Simulation summary

Formula & Symmetry & Case & expt. & Theory & Remark & Result \\
\hline
rutile GeO₂ & - & temperature: 300 & GeO2 (P42/mnm): thermal conductivity = 52.9 W/(m K) (film, 1100 nm, along c, 300 K, time-domain thermoreflectance) & r²SCAN & - & lattice thermal conductivity in its best direction at 300 K by the Boltzmann equation in r2SCAN 62.24 W/(m K); mean lattice thermal conductivity with one isotope of each element at 300 K by the Boltzmann equation in r2SCAN 49.34 W/(m K); share of the heat-carrying phonons' scattering that is by four-phonon collisions at 300 K by the Boltzmann equation in r2SCAN 2.4 %; free path beyond which half of the heat is carried at 300 K by the Boltzmann equation in r2SCAN 62.0 nm; lattice thermal conductivity along a at 300 K by the Boltzmann equation in r2SCAN 39.02 W/(m K); lattice thermal conductivity along b at 300 K by the Boltzmann equation in r2SCAN 39.02 W/(m K) \\
LaGaN₂ & P3₁21, no. 152 & uniaxially strained by -3.6% along [0001] & - & MACE-MPA-0 (machine-learned potential) & - & energy relative to the unstrained cell 8.548 meV/atom; uniaxial stress, positive in tension -4.947 GPa \\
Y₂SnS₅ & Imm2, no. 44 & - & - & r²SCAN & - & density 3.59 g/cm³; energy above competing phases 39 meV/atom; cohesive energy 4.93 eV/atom \\
Sc₄FeRh₃ & Im3̄m, no. 229 & double counting: fixed, bands: r2scan, kelvin: 600 & - & r2SCAN+DMFT at 600 K with a fixed double counting & - & magnetic ions' share of the states at the poorer edge of the gap by DMFT, taken as 0 if there is no gap or a wide band sets it 0.00 % \\
BiScSe₃ & R3m, no. 160 & at a temperature of 300 K & - & r2SCAN+rVV10 & - & lattice thermal conductivity 3.3 W/(m K); isotopically pure lattice thermal conductivity 3.3 W/(m K); lattice thermal conductivity in 100 nm grains 2.1 W/(m K); lattice thermal diffusivity 2.2 mm²/s; isochoric heat capacity 1.50 MJ/(m³ K); heat capacity weighted anharmonic linewidth percent of frequency 2.1 \\
AgAu₄In & C2/m, no. 12 & - & - & r²SCAN & - & colour CIELAB (L*) 89; colour CIELAB (a*) -1; colour CIELAB (b*) 12; colour CIELAB (C*) 12 \\
Nb₂AlB₆ & P6/mmm, no. 191 & - & - & r²SCAN & - & states at the Fermi level per eV per atom of its element (Nb 4d) 0.67; states at the Fermi level per eV per atom of its element (Al 3p) 0.020; states at the Fermi level per eV per atom of its element (B 2p) 0.10 \\
Fe3Ni & Cmmm & - & - & RPA@PBEsol & doubtful: it includes the strain energy of another functional's geometry & energy relative to the R-3m structure 19.15 meV/atom \\